AgInSe2 (R-3m, no. 166) (under biaxial strain of -1.5% in the (11-20) plane) was studied in MACE-MPA-0 (machine-learned potential), where its V/N equals 23 Å³/atom. Experimentally, unstrained AgInSe2 (I-42d) has a volume of 27.27 Å³/atom (diffraction).